- tetragonal MgCdZn<sub>2</sub>Te<sub>4</sub> [I-42m], point defect Vac<sub>Cd</sub>: r2SCAN+rVV10 with HSE06 band edges (2−/−) level relative to the valence band maximum 0.95 eV, (2−/−) level's depth below the conduction band minimum 1.29 eV
- melt-quenched amorphous Hf<sub>0.78</sub>La<sub>0.22</sub>O<sub>0.87</sub>N<sub>0.68</sub>: r2SCAN+rVV10 (remark: a learned potential made the glass) gravimetric density 8.893 g/cm3, elastic modulus (E) 131.108 GPa, average cation coordination 5.928, mean nearest-neighbour bond distance 2.230 Å, energy of formation from the elements -2.812 eV/atom
- orthorhombic SrCu<sub>2</sub>Si [Cmcm]: r2SCAN meta-GGA color coordinate L* 76, CIE 1976 a* coordinate 4, b* -2, C*<sub>ab</sub> 5
- cubic SrCu<sub>3</sub>O<sub>4</sub> [Pm-3n]: PBEsol+DMFT largest local d moment surviving at long times in the paramagnet 0.824 Bohr magnetons, largest instantaneous d-shell magnetic moment 0.934 Bohr magnetons
- orthorhombic cobalt monophosphide [Pnma]: r2SCAN+D3 K<sub>0</sub> 210 GPa
- SrCuW2O8 [P-1]: HSE06 hybrid DFT calculated minimum vertical gap between the valence and conduction bands 3.77 eV, calculated E<sub>gap</sub> with SO coupling 3.64 eV
- orthorhombic SrLaAgSe<sub>3</sub> [Pnma]: r2SCAN+rVV10 electron DOS effective mass 1.0 m0, effective density of states in the conduction band at 300 K 2.5e+19 cm⁻³, energy separation to the next conduction band 0.11 eV, effective mass of a hole (m*<sub>h</sub>) 1.4 m0, density of states effective mass of holes 1.8 m0, effective density of states at the valence band edge at 300 K 6e+19 cm⁻³
- tetragonal MgGa<sub>2</sub>Te<sub>4</sub> [I-4]: HSEsol (remark: without LO-TO splitting) highest phonon wavenumber at q = 0 (without LO–TO splitting) 257 1/cm
- orthorhombic CeGd<sub>2</sub>TaO<sub>7</sub> [Cmcm]: r2SCAN+U calculated minimum vertical gap between the valence and conduction bands 1.54 eV, calculated E<sub>gap</sub> with SO coupling 1.40 eV
- trigonal Cs<sub>2</sub>KI<sub>3</sub> [P-3m1], (11-20) facet, 5.2 Å slab: HSE12s surface electron affinity χ 1.46 eV
- tetragonal Rh<sub>2</sub>HfIn [I4/mmm], (110) facet: r2SCAN meta-GGA work function Φ 3.95 eV
- trigonal Ni<sub>2</sub>Al<sub>2</sub>Si [P-3m1]: r2SCAN meta-GGA K<sub>0</sub> 164 GPa
- Mg2Pd2Ga [Immm]: r2SCAN meta-GGA calculated band gap 0.00 eV
- orthorhombic MgHfSe<sub>3</sub> [Cmc2<sub>1</sub>]: r2SCAN+rVV10 hole effective mass along the b axis 0.46 m0, hole effective mass along c 0.86 m0, hole effective mass along the a axis 1.6 m0
- monoclinic Bi<sub>2</sub>P<sub>4</sub>O<sub>13</sub> [C2/c], point defect Sn<sub>Bi</sub>: r2SCAN with HSE06 band edges (remark: further charges may be stable) (−/+) level relative to the valence band maximum 2.75 eV, (−/+) level's depth below the conduction band minimum 3.58 eV
- trigonal Sr<sub>5</sub>Nb<sub>4</sub>O<sub>15</sub> [P-3c1], 300 K: r2SCAN meta-GGA percentage ratio of third-order to harmonic forces under classical thermal sampling 15, percentage of the inverse lifetime of heat-carrying phonons due to four-phonon collisions 12, Wigner coherence term as a percentage of total κ<sub>L</sub> 38
- tetragonal ErAu<sub>4</sub> [I4/m]: r2SCAN meta-GGA mean atomic volume 18.8 Å³ per atom
- HgCl2 [Pnma]: B3LYP (remark: it relaxed far from the starting structure) ΔH<sub>f</sub> -0.66 eV/atom [observed: formation enthalpy = -230.1 kJ/mol (298.15 K)]
- PbZrO<sub>3</sub> (001) (Pbam)/GaSb (100) (F-43m) stack: r2SCAN+rVV10 work of separation per unit area 1.13 J m-2, d<sub>min</sub> (film–substrate) 1.87 Å, interfacial dipole shift -1.22 eV
- monoclinic NaCa<sub>2</sub>Al<sub>2</sub>(PO<sub>4</sub>)<sub>2</sub>(OH)F<sub>4</sub>·2H<sub>2</sub>O [P2<sub>1</sub>/m]: r2SCAN meta-GGA hull distance 0.0 meV atom⁻¹, E<sub>coh</sub> 5.10 eV/atom, volumetric mass density 2.99 g/cm3 [observed: density = 2.98 g/cm³ (morinite, single crystal)]
- monoclinic Cu2SiS3 [Cc], holes: HSE06 with spin–orbit coupling Seebeck coefficient (1e+18 cm⁻³ doping, 600 K) 711 uV/K, Seebeck coefficient (1e+19 cm⁻³ doping, 600 K) 513 uV/K, Seebeck coefficient (1e+20 cm⁻³ doping, 600 K) 318 uV/K, Seebeck coefficient (1e+21 cm⁻³ doping, 600 K) 143 uV/K
- 1T-zirconium(IV) selenide: HSE06 with spin–orbit coupling ratio of a-axis electrical conductivity to relaxation time at 600 K without doping 0.0045 ×10¹⁸ per Ω m s, ratio of a-axis electrical conductivity to relaxation time at 900 K without doping 0.12 ×10¹⁸ per Ω m s, c-axis electrical conductivity per relaxation time σ/τ of the undoped material at 600 K 0.0034 ×10¹⁸ per Ω m s, c-axis electrical conductivity per relaxation time σ/τ of the undoped material at 900 K 0.079 ×10¹⁸ per Ω m s
- HfBeSi [P63/mmc]: r2SCAN meta-GGA ΔH<sub>f</sub> -0.68 eV/atom
- orthorhombic Sr<sub>2</sub>BN<sub>2</sub>F [Pnma], point defect B<sub>N</sub>, Wyckoff site 4c, atomic coordinates 0.32, 0.25, 0.73: HSE06 hybrid DFT (2−/−) level relative to the valence band maximum 3.01 eV, (2−/−) level's depth below the conduction band minimum 0.73 eV
- hexagonal LaZnAsN [P6<sub>3</sub>mc]: r2SCAN meta-GGA g(E<sub>F</sub>) 0.85 per eV per atom
- Y3VO5(OH)3 [P21/m]: r2SCAN+U electron effective mass m* 5.50 m0
- orthorhombic Cd<sub>3</sub>STe<sub>2</sub> [Imm2]: DFT (PBEsol) hole effective mass (harmonic mean over directions) 0.150 m0
- monoclinic Hf<sub>2</sub>Nb<sub>3</sub>Ge<sub>4</sub> [P2<sub>1</sub>/c]: r2SCAN meta-GGA bare plasma frequency ω<sub>pl</sub> 3.17 eV, rms Fermi velocity ⟨v_F²⟩^(1/2) 4.47 ×10⁵ m/s, product of resistivity and mean free path 22.8 ×10⁻¹⁶ Ω m², lowest plasma frequency ω<sub>p</sub> 2.97 eV, maximum plasma energy ħω_p 3.45 eV, ρ × λ (best axis) 20.0 ×10⁻¹⁶ Ω m²
- orthorhombic Sr<sub>2</sub>IrCuN<sub>2</sub> [Pmmm]: MACE-MPA-0 (machine-learned potential) lowest Γ-point phonon frequency excluding acoustic modes (imaginary reported as negative) 51.23 1/cm
- orthorhombic La<sub>2</sub>YTe<sub>4</sub> [Imma]: r2SCAN+rVV10 resistivity–mean free path product along the worst axis 40.9 ×10⁻¹⁶ Ω m²
- monoclinic divanadium pentoxide [C2/c]: HSE06 hybrid DFT calculated minimum vertical gap between the valence and conduction bands 2.99 eV [observed: V2O5 (Pmmn): smallest direct gap = 2.3 eV (powder, diffuse reflectance)]
- trigonal RbCuGa<sub>2</sub>Cl<sub>8</sub> [P-3]: HSE06 hybrid DFT calculated minimum vertical gap between the valence and conduction bands 3.65 eV, calculated E<sub>gap</sub> with SO coupling 3.61 eV